First-principles data

According to PBEsol+DMFT at 600 K with a fixed double counting, paramagnetic, CrSi in P213 (double counting: fixed, bands: pbesol, kelvin: 600) has a DMFT spectral gap in the paramagnetic state of 0.0 eV, an effective mass enhancement from dynamical mean-field theory of 1.80, a Sommerfeld coefficient γ per formula unit from DMFT of 11.5 mJ/(mol K²), a maximum single-axis long-lived local moment of the paramagnetic phase from DMFT of 0.80 μ_B and a maximum root-mean-square z component of the instantaneous local moment in DMFT of 2.11 μ_B. Experiment gives CrSi (P213) a band gap of 0 eV (metallic, no gap). At the r2SCAN level, Sc3PdCu2Al3 in P-62m shows an imaginary dielectric function ε2 (interband only) at 0.5 eV of 31, an imaginary dielectric function ε2 (interband only) at 0.75 eV of 43, an imaginary dielectric function ε2 (interband only) at 1 eV of 30, an imaginary dielectric function ε2 (interband only) at 1.25 eV of 25, an imaginary dielectric function ε2 (interband only) at 1.5 eV of 29 and an imaginary dielectric function ε2 (interband only) at 2 eV of 19. At the HSE06+SOC level, p-type carriers in Ca4F5N in Immm shows a thermoelectric power at 900 K and a carrier density of 1e+18 cm⁻³ of 807 μV/K, a thermoelectric power at 900 K and a carrier density of 1e+19 cm⁻³ of 609 μV/K, a thermoelectric power at 900 K and a carrier density of 1e+20 cm⁻³ of 411 μV/K and a thermoelectric power at 900 K and a carrier density of 1e+21 cm⁻³ of 215 μV/K. According to r2SCAN, the PdPb2/Ge(111) contact has an interface energy of 0.50 J m-2. According to rVV10, AlPtRhRu in F-43m (remark: doubtful: the average over energy may be far from the value at the Fermi level itself, and can even change the other way) has a DOS near EF (about ±0.2 eV) of 1.558 states/eV per atom. At the r2SCAN+DMFT at 600 K with a fixed double counting level, CMn7V in P4/mmm (double counting: fixed, bands: r2scan, kelvin: 600) shows a share of the density of states projected onto magnetic ions at the poorer gap edge in dynamical mean-field theory (0 if there is no gap or a wide band sets it) of 0.00 %. According to r2SCAN, Be8Mo3Ru in P3m1 has an average QTAIM charge of Mo of -0.51 e and an average QTAIM charge of Ru of -2.03 e. At the r2SCAN0 level, eulytine (Bi4O12Si3) shows a lattice constant a of 10.271 Å. Measurements on Bi4O12Si3 (I-43d) find a = 10.278 Å (diffraction).